{"formula": "Cs2RbIrO4", "sg": "I-4m2", "xc": "DFT (r2SCAN)", "electrons per atom (filled shells, Cs 5p)": 5.9, "band centre from the valence band top (filled shells, Cs 5p) [eV]": -8.12, "electrons per atom (filled shells, Rb 4p)": 6.0, "band centre from the valence band top (filled shells, Rb 4p) [eV]": -10.83, "electrons per atom (filled shells, Ir 5d)": 6.4, "band centre from the valence band top (filled shells, Ir 5d) [eV]": -4.11}
{"formula": "Sr3Mg4Pt4", "sg": "Immm, orthorhombic", "xc": "DFT (r2SCAN)", "interband ε2 (3 eV)": 9.9, "interband ε2 (5 eV)": 3.5}
{"formula": "La4Se3S", "sg": "Pm-3m, cubic", "xc": "DFT (LDA)", "volume [Å³ per atom]": 26.3}
{"formula": "CaV0.5Mn0.5O3", "sg": "Pnma, orthorhombic", "case": "randomly substituted solid solution", "xc": "r²SCAN+U", "formation energy [eV per atom]": -2.75}
{"formula": "ZnPdGa2Te5", "sg": "P21, monoclinic", "xc": "r²SCAN+rVV10", "density [g/cm³]": 5.93, "energy above competing phases [meV/atom]": 99, "cohesive energy [eV/atom]": 3.09}
{"formula": "magnesiochromite (MgCr2O4)", "measured": "bulk modulus = 182.5 GPa (normal spinel, literature compression study)", "xc": "r²SCAN+U+rVV10", "bulk modulus [GPa]": 191}
{"formula": "ErPtSb", "sg": "F-43m", "case": "(100) surface, ending in Pt over ErSb", "xc": "DFT (r2SCAN)", "work function [eV]": 3.76}
{"formula": "α-quartz GeO2", "sg": "P3121", "case": "N on O's site next to a vacancy of O", "xc": "DFT (r2SCAN)", "remark": "N_O–v_O(-1) has rearranged away from the named sites", "binding energy (positive if they attract) (N_O(-1) + v_O(0) → N_O–v_O(-1)) [eV]": 0.65}